DFT results

When Ta0.5Hf0.5N0.5O1.5 (alloy, P21/c) is measured, the smallest direct gap is 2.66 eV (diffuse reflectance). At the DFT-HSE06 level, HfTaO3N (Pc) shows a calculated min. direct gap of 3.75 eV, a density of 10.80 g/cm^3 and an energy relative to competing phases of 104 meV/atom.
According to DFT-PBE, GdYSc2O6 (Pmc21) has a calculated min. direct gap of 3.08 eV.
At the DFT-HSE06 level, Li2AgAsSe4 (Pmn21) shows a calculated min. direct gap of 2.07 eV.
According to DFT-HSE06, GaOBr (Pca21) has a calculated min. direct gap of 3.30 eV.
According to DFT-HSE06, Rb2KScF6 (I4/m) has a calculated min. direct gap of 8.89 eV.
At the DFT-HSE06 level, NaSr2ScSe4 (Cmmm) shows a calculated min. direct gap of 2.59 eV.
According to DFT-HSE06, NaCa2IO6 (R-3) has a calculated min. direct gap of 5.29 eV.
At the HSEsol level, BaMgI4 (P21/c) shows a calculated min. direct gap of 4.53 eV, a density of 4.38 g/cm^3 and an energy relative to competing phases of 58 meV/atom.
According to DFT-PBE, LiLaO2 (P21/c) has a calculated min. direct gap of 4.04 eV.
According to DFT-HSE06, Zn4PTe2I (I-4) has a calculated min. direct gap of 2.48 eV.
At the DFT-r2SCAN level, OsNF5 (P-1) shows a calculated min. direct gap of 1.14 eV.
At the r²SCAN+U level, RbCrF4 (P4/mmm) shows a calculated min. direct gap of 3.16 eV.
At the DFT-r2SCAN level, LiFe3O5 (P21) shows a calculated min. direct gap of 1.98 eV.
At the DFT-HSE06 level, Sm3AuSnS7 (P63) (remark: 4f levels left out) shows a calculated min. direct gap of 2.71 eV.
At the DFT-HSE06 level, Sr2SnSe3 (Pnma) shows a calculated min. direct gap of 0.98 eV and a bandgap calculated with spin–orbit coupling (SOC) of 0.94 eV.
At the DFT-HSE06 level, ThCu2P2 (P-3m1) shows a calculated min. direct gap of 0.98 eV.
At the DFT-HSE06 level, HfClF3 (C2/m) shows a calculated min. direct gap of 5.85 eV, a density of 4.82 g/cm^3 and an energy relative to competing phases of 137 meV/atom.
At the DFT-HSE06 level, AgI3 (C2) shows a calculated min. direct gap of 1.52 eV.
As measured, TlI (Cmcm) has a band gap of 2.8 eV. According to r²SCAN+rVV10, TlI (Cmcm) has a calculated min. direct gap of 2.40 eV.
According to DFT-HSE06, LiMn4GaSe6 (P63) has a calculated min. direct gap of 2.69 eV and a density of 4.24 g/cm^3.
At the DFT-r2SCAN level, SrTeO3 (Cc) (no spin) shows a calculated min. direct gap of 4.02 eV.
According to DFT-HSE06, ZnPdF6 (R-3) has a calculated min. direct gap of 3.92 eV.
At the DFT-HSE06 level, CsTl4BrF4 (R-3m) shows a calculated min. direct gap of 3.16 eV.
According to DFT-HSE06, KLiZnO2 (C2/m) has a calculated min. direct gap of 3.96 eV.